delafossite CuGaO2, at 5 gigapascals
functional: DFT (PBEsol)
wavenumber of the lowest-lying optical phonon at the Brillouin zone centre (negative if imaginary): 126.5 1/cm
lattice thermal conductivity κ_⊥ (normal to c) at room temperature: 26.56 W/(m K)

NaZnSb in P4/nmm, #129, +2% equibiaxial strain in (001)
functional: PET-OMAD-S (machine-learned potential)
atomic volume: 24.4 Å^3/atom
experiment: unstrained NaZnSb (P4/nmm): volume = 24.61 Å³/atom (diffraction)

MnFeCo2 in Fm-3m, #225, transition: Curie
functional: DFT (PBE)
energy of the disordered local moment (DLM) state above the ordered state: 214 meV per spin
proportion of spin magnitude preserved under magnetic disorder: 78 %
change in pressure from ordered to disordered local moments: -3.3 GPa

LiGaAsI in R3m, #160
functional: DFT-LDA
remark: doubtful: it includes the strain energy of another functional's geometry
formation energy from the elements: -0.71 eV/atom

Hf2CP in P-3m1, #164
functional: DFT (r2SCAN)
density of electronic states g(E) within roughly 0.2 eV on either side of the Fermi level: 0.472 states/eV per atom
average v_F: 3.619 10⁵ m/s
Voigt–Reuss–Hill shear modulus: 86.33 GPa
Hill Young's modulus E_H: 223.7 GPa
stiffness matrix element C11: 331.4 GPa
stiffness matrix element C12: 111.5 GPa

SnSi2 in I-4m2, #119
functional: DFT-LDA
wavenumber of the lowest-lying optical phonon at the Brillouin zone centre (negative if imaginary): 67.94 1/cm

RbIn5S8 in C2/m, #12
functional: r2SCAN+rVV10
computed energy band gap: 1.96 eV

Sr4Pt4SiP3 in R3, #146
functional: phonons alone in r2SCAN, at 300 K
electron λ_mfp(300 K): 1.7 nm

rock salt MgSe, ε = +3% along [110], all other strain components zero
functional: DFT (PBE)
directionally averaged hole effective mass (harmonic mean): 0.339 m0
energy relative to the unstrained structure: 6.748 meV per atom
axial stress under uniaxial loading (tensile positive): 3.249 GPa

HT-clinoenstatite MgSiO3
functional: DFT (r2SCAN)
formation energy from the elements: -3.06 eV/atom
experiment: MgSiO3 (enstatite, Pbca): formation enthalpy = -1545.6 kJ/mol (298 K, assessed for consistency with phase equilibria)

chalcopyrite MgSiAs2
functional: HSEsol
formation energy from the elements: -0.40 eV/atom

BaCaMgTeO6 in F-43m, #216
functional: DFT (PBE)
computed lowest direct bandgap: 2.237 eV

AgScMo2O8 in P-3m1, #164
functional: DFT (r2SCAN)
atomic volume: 15.6 Å^3/atom

Ga2GeSe4 in R-3m, #166
functional: r2SCAN+D4
ρ: 5.06 g/cm^3

Cs3Ba2As2I in C2/c, #15
functional: DFT (PBE)
magnetic moment per atom: 0.00 μB/atom

NiO2 in Pnnm, #58
functional: DFT (PBE)
shear modulus of elasticity: 101 GPa
elastic modulus: 259 GPa

Ca4IrN3 in P21/m, #11
functional: r2SCAN+rVV10, from the Fermi surface
average plasma frequency: 3.47 eV

BaMgZnP2 in P3m1
functional: hybrid DFT (HSE06)
computed energy band gap: 1.58 eV

InI in Cmcm, #63
functional: DFT (r2SCAN)
computed energy band gap: 1.52 eV

ZrCl3 in C2/m, #12
functional: r2SCAN+rVV10
magnetic moment per atom: 0.00 μB/atom

ordered VSe0.25S0.75 in Cmcm, #63
functional: DFT (r2SCAN)
ρ: 4.81 g/cm^3
formation energy with respect to competing phases: 11 meV per atom
E_coh: 5.00 eV/atom

ZnMo3S4 in P1
functional: r2SCAN+rVV10
ρ: 5.72 g/cm^3
formation energy with respect to competing phases: 23 meV per atom
E_coh: 4.78 eV/atom

KVMoO6 in P-1, #2
functional: r2SCAN+rVV10
formation energy from the elements: -2.37 eV/atom

Sr2FeRuO6 in P4/mbm, #127
functional: DFT (r2SCAN)
ρ: 5.99 g/cm^3
formation energy with respect to competing phases: 26 meV per atom
E_coh: 5.36 eV/atom
electronic density of states at the Fermi level N(E_F): 0.16 per eV per atom